DFT results

GaSb (I-4m2) (-1.5% uniaxial strain along [110]) was studied in LAK, where its electronic density of states near the Fermi level (within about 0.2 eV) equals 0.393 states/eV per atom, its ⟨vF⟩ equals 11.85 10⁵ m/s and its uniaxial stress (+ tensile, − compressive) equals -1.214 GPa.
Within RPBE against the same mixture, Mg₆PdAl₂ (P-62m, hexagonal) (compare: mixture) is found to have an E_RPBE(compound) − E_RPBE(competing-phase mixture) of 49 meV per atom.
Within PBE, TaW(100) surface (Cmmm, orthorhombic) (9.6 Å film) (remark: doubtful: it includes the strain energy of another functional's geometry) is found to have a surface energy per unit area of 3.56 J m⁻².
Within phonons alone in PBEsol, at 300 K, RbAgCd₄As₂ (R-3m, rhombohedral) is found to have an electron mean free path λ (300 K) of 33.3 nm.
Au₂HgSn (P-6m2, hexagonal) (at 0.5 GPa) was studied in PBE, where its atomic volume equals 23.0 Å^3/atom.
Within VASP (PBE), diamond NV⁻ (side Si, strain ε = (+1, +1, +0.5)%) is found to have a spin-Hamiltonian parameter D of 2954 MHz, a ZFS parameter E of 382 MHz and an isotropic ¹³C HFCC at C1 of 98.9 MHz.
Within r2SCAN+U, MnFeO₂ (P-4m2, tetragonal) is found to have a density of 4.70 g cm⁻³ and an energy relative to competing phases of 52 meV per atom.
Within r2SCAN, LaMnOsO₆ (P312, trigonal) is found to have an atomic volume of 12.9 Å^3/atom.
Within r2SCAN, CsCl-type MgLa is found to have a resistivity ρ at 300 K of 60.4 micro-ohm cm.
Within r2SCAN+rVV10, ReCuAl (P4/nmm, tetragonal) (wavelength: 633, thickness: 10) is found to have a metric chroma (C*) of 8, an α_sol (flat surface) of 49 %, a T_vis (daylight, 10 nm thick film) of 26 %, a hyperbolic window width ΔE of 0.00 eV and a polarization-dependent reflectance difference (633 nm) of 9 points.
Within PBE, Na₂FeTeO₆ (P-1, triclinic) is found to have a ΔEf of -1.24 eV/atom.
GaAs grown at 850 °C with anion share 0.7, incorporating 40% AlAs and 10^19.2 beryllium atoms per cm³ was studied in VASP (PBEsol), where its base-10 logarithm of the equilibrium solubility in cm⁻³ equals 20.68 and its supersaturation Δμ equals -0.677 eV.
ordered Cs₀.₅K₀.₅VS₃ (P1, triclinic) was studied in r2SCAN, of the electrons alone, where its index of refraction (n) equals 2.484 and its birefringence equals 0.995.
ordered ZnSe₀.₅Te₀.₅ (P-4m2, tetragonal) was studied in PET-OMAD-S (machine-learned potential) (remark: without LO-TO splitting), where its maximum zone-center phonon frequency (no LO-TO splitting) equals 195 cm⁻¹.
ScAuGe (P6₃mc, hexagonal) (-1.5% biaxial strain in the (0001) plane) was studied in PET-OMat-S (machine-learned potential), where its atomic volume equals 18.6 Å^3/atom. In the lab, unstrained ScAuGe (P63mc) shows a volume of 18.34 Å³/atom (diffraction).
Within HSE06@PBE, GaPO4 (I-4) (+2.4% uniaxial strain along [110]) is found to have a theoretical minimum direct energy gap of 6.985 eV. Experimentally, unstrained GaPO4 (P3121) has a band gap of 7.1 eV.